1. Ta₃AgAu [Fmm2], I4mm order: r2SCAN calculated VBM–CBM gap 0.00 eV
2. AsTe₂ [C2/m]: optPBE-vdW (remark: doubtful: the gap is so narrow that the bands may be crossed or inverted) calculated VBM–CBM gap 0.14 eV
3. CsSrP [P4/nmm], on the lattice of CsCaP: HSE06 calculated VBM–CBM gap 2.23 eV
4. ThPo₂ [P3̄m1]: HSE06+D3 calculated VBM–CBM gap 1.09 eV
5. K₂CuPdF₆ [I4/mmm]: r2SCAN calculated VBM–CBM gap 0.90 eV
6. CuZn₁₃ [C2/m]: r2SCAN calculated VBM–CBM gap 0.00 eV
7. Y₃HgCd₃Ga₂ [P6̄2m]: r2SCAN calculated VBM–CBM gap 0.00 eV
8. Ti₂MoAl₅ [Pmmm]: HSE06 calculated VBM–CBM gap 0.00 eV
9. full-Heusler YPd₂Sn, at 10 GPa: HSE06 calculated VBM–CBM gap 0.00 eV; vs measured: YPd2Sn (Fm-3m) at ambient pressure: band gap 0 eV (a metal, no gap)
10. Rb3Ba2NpTe6 [C2/m]: HSE06 calculated VBM–CBM gap 0.58 eV
11. Sr₂PdCu₄Sb₃ [P4̄m2]: r2SCAN calculated VBM–CBM gap 0.00 eV
12. ordered BeBr₀.₅Cl₁.₅ [Cm]: HSE06 calculated VBM–CBM gap 7.34 eV